Simulation summary

HgC₂N₃ (P1̄, No. 2) was studied in optB86b-vdW, where its formation energy per atom equals 0.41 eV atom⁻¹. Within DFT-r2SCAN, Ni₂SbTe (P6̄m2, No. 187) is found to have a crystallographic density Dx of 8.60 g/cm^3, a ΔE vs. competing phases of 36 meV per atom, an E_coh of 3.73 eV atom⁻¹ and a N(EF) of 0.59 per eV per atom. ordered ZnS₀.₅Se₀.₅ (P3m1, No. 156) (+1.6% biaxial strain in the (0001) plane, other dimensions held) was studied in DFT-PBEsol, where its lowest q = 0 optical phonon frequency ν_opt (minus sign if imaginary) equals 60.91 cm^-1. MoWTa₂C₄ (Amm2, No. 38) was studied in DFT-r2SCAN, where its formation energy per atom equals -0.26 eV atom⁻¹. Within DFT (LDA), Ag₂Na (Fd3̄m, No. 227) is found to have a formation energy per atom of -0.07 eV atom⁻¹. Interstitial H in CsLaZnTe3 (Cmcm) was studied in the study of a defect (r2SCAN+rVV10, against HSE06's band edges), where its ΔHf of the defect at EF = E_VBM + Eg/2 in its most favorable growth limit equals 1.64 eV and its formation energy of H_i⁺ at the VBM equals 0.91 eV. Within DFT-r2SCAN, a Ga atom occupying a Si lattice site (Ga_Si) in ScYSi₂O₇ (C2, No. 5) (1 in 6) is found to have a unit-cell parameter a of 6.690 Å, a lattice parameter b of 8.786 Å, a unit-cell edge length c of 4.746 Å, an avg. dopant–NN distance (4 neighbors) of 1.821 Å and a relative variation of the volume per atom of 2.169 %. Experimentally, In3Pd2 (P-3m1) has a formation enthalpy of -276.1 kJ/mol (powder, 320 K, tin solution calorimetry). Within DFT-PBE, In₃Pd₂ (P3̄m1, No. 164) is found to have a formation energy per atom of -0.46 eV atom⁻¹. Within DFT-HSE06, CdB₂₁N₂₁ (P6̄, No. 174) is found to have a calculated band gap Eg of 4.12 eV. In the lab, Pt2Li (Fd-3m) shows a = 7.6 Å (diffraction). Pt₂Li (Fd3̄m, No. 227) was studied in DFT-PBEsol, where its crystallographic density Dx equals 13.32 g/cm^3, its average nearest-neighbor distance equals 2.746 Å, its unit-cell parameter a equals 7.344 Å and its average distance from the Li site to its 16 nearest neighbors equals 3.078 Å. Within PET-OMAD-S (machine-learned potential), InAlNSb (P3m1) is found to have an elastic stiffness constant C44 of 14.00 GPa, a VRH Poisson's ratio of 0.392, a longitudinal sound velocity vl (polycrystalline) of 4.054 km s⁻¹, a polycrystalline transverse sound velocity of 1.711 km s⁻¹ and a θD from elastic constants of 207.5 K. Fe₅O₈ (C2/m, No. 12) was studied in DFT-r2SCAN, where its cell volume per atom equals 10.7 Å³ per atom. Within DFT-r2SCAN, WMoN (R3m) (on the lattice of TaMoN) is found to have an in-plane ρ0 × λ (⊥ c) of 10.51 10⁻¹⁶ Ω m² and a ρ0 × λ (∥ c) of 15.28 10⁻¹⁶ Ω m². Within the Wannier-Mott model (on r2SCAN's masses and permittivity), Ag₃PO₄ (P4̄3n, No. 218) is found to have a Wannier exciton Bohr radius aX of 7.1 Å and an excitonic binding energy EB from the Mott–Wannier model of 0.246 eV. A sheet of GeBiSbTe4 (+4% uniaxial strain in its plane, at right angles to a shortest lattice vector, other dimensions held) was studied in PET-MAD-S 1.6 (machine-learned potential), where its energy difference ΔE with respect to the unstrained lattice equals 8.298 meV per atom and its uniaxial stress (tension positive) equals 2.841 N/m. In the lab, unstrained CuMnO2 (triclinic low-temperature crednerite (C-1 setting), P-1) shows an ordered moment of 3.03 μB (for Mn, 4 K, neutron powder diffraction). CuMnO2 (P-1) (-1.5% uniaxial strain along [001]) was studied in DFT-PBE, where its largest local magnetic moment (spin contribution) equals 3.552 μB, its energy difference ΔE with respect to the unstrained lattice equals 1.265 meV per atom and its uniaxial stress (tension positive) equals -2.095 GPa. Within DFT-r2SCAN, BeLiSb (P6₃mc, No. 186) is found to have a crystallographic density Dx of 4.50 g/cm^3, a ΔE vs. competing phases of 15 meV per atom and an E_coh of 2.97 eV atom⁻¹. the Pt₂Ba (112̄0) surface (P6/mmm, No. 191) was studied in DFT-PBE, where its work function Φ equals 3.51 eV. AgKO₂ (Cmcm, No. 63) was studied in r2SCAN+rVV10, where its formation energy per atom equals -0.80 eV atom⁻¹. Within r2SCAN+rVV10, RbMo2SbO8 (P2/c) is found to have a formation energy per atom of -2.03 eV atom⁻¹. Measurements on Sn2P2O7 (P-1) find a volume of 15.01 Å³/atom (93 K, diffraction). Within DFT-r2SCAN, Sn2P2O7 (Fdd2) is found to have a cell volume per atom of 17.6 Å³ per atom. Measurements on Co3O4 (Fd-3m) find a volume of 9.43 Å³/atom (296 K, diffraction). Within r2SCAN+U+rVV10, Co₃O₄ (C2/m, No. 12) is found to have a cell volume per atom of 11.2 Å³ per atom. TaZrC₂ (R3̄m, No. 166) was studied in DFT (LDA), where its density of states N(E) averaged over approximately EF ± 0.2 eV equals 0.280 states/eV per atom and its average band velocity magnitude at EF equals 7.316 10⁵ m/s. ScSiTe₃ (R3̄, No. 148) was studied in r2SCAN+D4, where its effective hole mass mh* along the direction of smallest mass equals 0.33 mₑ, its largest principal effective mass of holes equals 6.25 mₑ, its separation ΔE between the top valence band and the next lower band at the hole band edge equals 0.00 eV and its mean valence-band hole mass parallel to the layers equals 0.33 mₑ. ZnSiN₂ (R3̄m, No. 166) (-0.8% biaxial strain in the (0001) plane) was studied in DFT (LDA), where its electron band mass equals 0.44 mₑ. Co₂CaSrN₂ (Pmmm, No. 47) was studied in DFT-r2SCAN, where its calculated lowest direct bandgap equals 0.22 eV. Within DD-r2SCANH with spin-orbit coupling, AgC4N3 (R-3c) is found to have a calculated band gap Eg of 5.12 eV. Within DFT-HSE06, SmLiSe₂ (P3m1, No. 156) (remark: 4f levels left out) is found to have a calculated lowest direct bandgap of 3.42 eV. Within DFT-HSE06, TiGe₂N₄ (P3̄m1, No. 164) is found to have a calculated lowest direct bandgap of 2.78 eV. A nanosheet of BiSrS₂F (P4/nmm, No. 129) (2 layers) was studied in rev-vdW-DF2, where its cleavage energy equals 0.57 J/m^2. LaKGeSe₄ (P2₁, No. 4) was studied in DFT-r2SCAN, where its crystallographic density Dx equals 4.40 g/cm^3, its ΔE vs. competing phases equals -32 meV per atom and its E_coh equals 4.08 eV atom⁻¹. Be₂CaSb₂ (P3̄m1, No. 164) was studied in r2SCAN+rVV10, where its crystallographic density Dx equals 4.57 g/cm^3 and its E_coh equals 3.51 eV atom⁻¹.